DFT results

tetragonal YNpAs2 (space group P4/mmm, No. 123) / DFT (r2SCAN) / abs(m_spin) on Np (SOC) 3.41 μB
hexagonal TiTaAl (space group P63/mmc, No. 194) / PET-MAD-S 1.6 (machine-learned potential) / lowest ω_opt(Γ) (< 0 if imaginary) 120.8 1/cm
cubic NaYRuH6 (space group F-43m, No. 216), biaxially strained by -2.4% in the (111) plane, cell otherwise fixed / HSE06+BSE / EX (lowest bright state) 3.649 eV / index of refraction n at a wavelength of 589 nm accounting for electron-hole attraction 2.382
monoclinic Ce2Re2Si2C (space group C2/m, No. 12) / DFT (r2SCAN) / distance between the nearest rhenium and carbon atoms 1.94 Å / distance between the nearest rhenium and silicon atoms 2.44 Å / distance between the nearest cerium and carbon atoms 2.71 Å
monoclinic Li4CuCo5O12 (space group C2, No. 5) / r2SCAN+U / E_hull 69 meV per atom / mass density 4.86 g cm⁻³
cubic Ra2MnUO6 (space group Fm-3m, No. 225) / r2SCAN+U / net magnetic moment μ 0.50 μB per atom
orthorhombic ZnSnAsP (space group I212121, No. 24) / DFT (r2SCAN) / ε∞ (r2SCAN) 11.94
triclinic InSe3 (space group P1, No. 1), holes / r2SCAN+SOC (remark: The undoped crystal's own electrons and holes change the coefficient by 10 μV/K or more up to 10¹⁹ per cm³ at 900 K, and the second set's often at heavier doping and lower temperature too. Those values, of which some even have their sign reversed, hang on the gap, and on giving electrons and holes the same relaxation time. r2SCAN usually makes a gap too narrow. HSE06 gives these bands a gap of 1.38 eV) / Seebeck coefficient (1e+18 cm⁻³ doping, 900 K) -1 μV/K / Seebeck coefficient (1e+19 cm⁻³ doping, 900 K) 497 μV/K / Seebeck coefficient (1e+20 cm⁻³ doping, 900 K) 322 μV/K / Seebeck coefficient (1e+21 cm⁻³ doping, 900 K) 120 μV/K
orthorhombic SrCuMnSe3 (space group Cmcm, No. 63) / DFT (r2SCAN) / copper site moment -0.10 μB / manganese site moment 4.14 μB
monoclinic MnNi2 (space group C2/m, No. 12) / DFT (r2SCAN) / ρλ along the worst axis 13.2 ×10⁻¹⁶ Ω m² / spin polarization P of the electric current 62 %
NbH2 contact to AlN (000-1) / DFT (r2SCAN) / interfacial energy γ 1.24 J m-2
CrMnRuSb (space group F-43m) / PET-OMat-S (machine-learned potential) (remark: without LO-TO splitting) / highest Γ-point phonon frequency 223 1/cm
orthorhombic VCr2Si (space group Ama2, No. 40) / DFT (r2SCAN) / zz component of the V electric-field-gradient tensor in its principal axis system 1.61 ×10²¹ V/m² / η of the EFG at V 0.26 / magnitude of e²qQ/h at the V site 2.03 MHz / highest NQR transition frequency for V 0.432 MHz / zz component of the Si electric-field-gradient tensor in its principal axis system 0.44 ×10²¹ V/m² / η of the EFG at Si 0.74
beta-indium(II) selenide (space group P63/mmc, No. 194), (0001) surface plane, Se-terminated, with In beneath, from the bulk band edges / r2SCAN+rVV10 / surface electron affinity (EA) 4.69 eV [lab value: InSe (layered, R3m): surface electron affinity 4.45 eV (few layers)]
TiNiSi-type MnCoSi, pH: 7 / a Pourbaix diagram (r2SCAN, with tabulated energies of ions and oxides) / thermodynamic driving force for aqueous decomposition at pH 7 and a potential of 1.23 V 5.07 eV/atom / fraction of atoms, not counting oxygen and hydrogen, that pass into solution or the gas phase at pH 7 and a potential of 1.23 V 33 % / volume of oxygen-bearing solid decomposition products relative to the original volume at 1.23 V and pH 7 1.5
monoclinic HfTa2TiO8 (space group P2/m, No. 10), external pressure of 7.5 GPa / DFT (r2SCAN) / volume 11.4 Å³ per atom
rhombohedral CaBiO3 (space group R3, No. 146) / DFT (r2SCAN) / ratio of bulk modulus to shear modulus 2.39 / longitudinal sound velocity 5.21 km s⁻¹ / shear sound velocity 2.70 km s⁻¹ / mean sound speed 3.02 km s⁻¹ / characteristic Debye temperature Θ 365 K / amorphous limit of the lattice thermal conductivity 0.97 W/(m K)
trigonal Be2CdZnTe4 (space group P3m1, No. 156) / PBEsol+U / bulk modulus B0 50 GPa
trigonal SnReS2Se2 (space group P-3m1, No. 164) / rev-vdW-DF2 / electronic density of states near the Fermi level (within about 0.2 eV) 0.552 states/eV per atom / near-EF spin polarization 59.14 % / max. atomic spin moment ms 0.819 μB
MnCu6Zn5 (space group Immm) / DFT (r2SCAN) / net magnetic moment μ 0.36 μB per atom
hexagonal YAuS2 (space group P63/mmc, No. 194) / r2SCAN+rVV10 and r2SCAN / wavenumber of the most intense infrared band 222 1/cm / IR intensity of the most intense mode 877 km/mol / infrared intensity sum 1242 km/mol / highest polar LO phonon frequency 400 1/cm
tetragonal Ir2Pt6BeSi3 (space group P-4m2, No. 115), (100) surface plane / DFT (r2SCAN) / surface energy γ 2.06 J m-2
1T-NbSe2 (space group P-3m1), at 4 GPa / GFN1-xTB (tight binding) / electronic density of states near the Fermi level (within about 0.2 eV) 1.129 states/eV per atom / average Fermi velocity 2.342 10⁵ m/s
film of In (101) on ZrO2 (110) (polar orthorhombic hafnia structure) / r2SCAN+rVV10 with HSE06 band edges / electron barrier height 1.76 eV